Calculated properties

Within HSE06, Cs5Cd4As2Te2I3 [P4/mmm] is found to have a calculated least direct gap of 2.03 eV and a calculated band gap with spin-orbit coupling of 1.85 eV.
Within rVV10, α-oxygen (O) (under 3 GPa pressure) is found to have a net moment of 1.0 μB per atom.
Pb3CuCa5 [P6_3/mcm] was studied in r²SCAN, where its calculated band gap equals 0.0 eV.
VC10N2H8F3 [I222] was studied in r2SCAN+rVV10 and HSE06, where its static permittivity equals 4.
Within r2SCAN+U, MgNi2Fe3Sb(PO4)6 [P1] is found to have an other spins edge below the valence band top of 0.02 eV and an other spins edge above the conduction band bottom of 0.04 eV.
Within PBEsol+DMFT, PdPtSi [Pnma] is found to have a largest lasting moment of a d shell in the paramagnet of 0.010 μB, a largest instantaneous moment of a d shell of 0.730 μB and a mass enhancement of the quasiparticles of 1.011.
AlB2-type ZrB2 [P6/mmm] (-1% uniaxial strain along [1-100]) was studied in r²SCAN, where its lattice constant a equals 3.144 Å, its lattice constant c equals 3.562 Å, its density equals 6.116 g/cm³, its mean distance to the nearest neighbour equals 2.052 Å, its shortest distance from B to its first shell of neighbours equals 1.808 Å and its longest distance from B to its first shell of neighbours equals 1.825 Å. In the lab, unstrained ZrB2 (P6/mmm) shows a = 3.169, c = 3.53 Å and a density of 6.2 g/cm³.
PtPdF5 [C2/c] was studied in r²SCAN, where its density equals 5.93 g/cm³.
Within rVV10, α-molybdenum ditelluride (uniaxial strain ∥ [1-100]: -1%) is found to have an energy relative to the unstrained cell of 0.863 meV/atom and a uniaxial stress, positive in tension of -1.049 GPa.
Within r²SCAN, GaPm2SbO7 [Imma] is found to have a volume of 13 Å³ per atom.
Within r2SCAN+rVV10 shifted to the HSE06 gap, NpScTl2S4 [P2/m] is found to have a refractive index at long wavelengths of 2.87, an electronic permittivity of 8.22, a refractive index at 589 nm of 3.23, a birefringence at long wavelengths of 0.227, a birefringence at 589 nm of 0.721 and an onset of direct absorption at 1 per μm of 1.38 eV.
PdBa2H6 [Cmce] was studied in r2SCAN shifted to the HSE06 gap, where its calculated onset above band gap equals 0.04 eV, its onset of direct absorption at 10 per μm equals 2.63 eV, its direct absorption at 589 nm equals 0.00 per μm and its efficiency of an ideal solar cell 0.5 μm thick by direct absorption equals 11.2 %.
Pb2ZnPtO6 [R3] was studied in HSE06, where its calculated band gap equals 0.9 eV.
Within HSE06 with spin–orbit coupling, electrons in AgMg2AlS4 [I-42m] is found to have a Seebeck coefficient at 600 K (doping 1e+18 per cm³) of -410 μV/K, a Seebeck coefficient at 600 K (doping 1e+19 per cm³) of -219 μV/K and a Seebeck coefficient at 600 K (doping 1e+20 per cm³) of -74 μV/K.
Within PET-MAD, the (011) surface of CoIn2 [Fddd] is found to have an adsorption energy of whole CO2 by a learned potential, which relaxed the structures of -0.43 eV.
A thin (001)-oriented layer of ZrO2 (zirconium oxide) (around 8 Å in thickness) was studied in PBE0@PBE, where its calculated band gap equals 6.5 eV.
Within r2SCAN+rVV10, (In2O3)0.55(Ga2O3)0.45 glass (remark: a learned potential made the glass) is found to have a harmonic heat capacity (100 K) of 0.178 J/(g K), a harmonic heat capacity (150 K) of 0.260 J/(g K), a harmonic heat capacity (200 K) of 0.324 J/(g K), a harmonic heat capacity (250 K) of 0.372 J/(g K), a harmonic heat capacity (300 K) of 0.406 J/(g K) and a harmonic heat capacity (400 K) of 0.449 J/(g K).
Within r2SCAN+rVV10, Sr2RhBiN [P4/mmm] is found to have a quadrupole coupling size (N) of 2.81 MHz and a highest NQR line (N) of 2.11 MHz.
Within r2SCAN with HSE06 band edges, interstitial O in GeAs2O4 [P21/c] (in the growth that favours it most) (remark: further charges may be stable) is found to have a formation energy with Fermi level at valence band top (charge 0) of 1.22 eV and a formation energy with Fermi level at valence band top (charge -2) of 5.08 eV.
Cr2F7 [Imma] was studied in r2SCAN+U shifted to the HSE06 gap, where its onset of direct absorption at 1 per μm equals 3.55 eV, its calculated onset above band gap equals 0.52 eV, its onset of direct absorption at 10 per μm equals 5.13 eV, its direct absorption at 589 nm equals 0.00 per μm and its efficiency of an ideal solar cell 0.5 μm thick by direct absorption equals 1.3 %.
Within r²SCAN, BaRhF6 (barium hexafluororhodate(IV)) [R-3] is found to have an energy of formation of -2.7 eV per atom.
Within r²SCAN, AlIrRhHf [I-4m2] is found to have a calculated band gap with spin-orbit coupling of 0.00 eV.
Within HSE06, Mg4PbSeTe4 [I4/mmm] is found to have a calculated smallest direct gap of 1.386 eV and a hole mass (harmonic mean over directions) of 0.309 m_e.
Ga4ZnIr3Ca2 [P-4m2] was studied in r²SCAN, where its volume equals 18 Å³ per atom.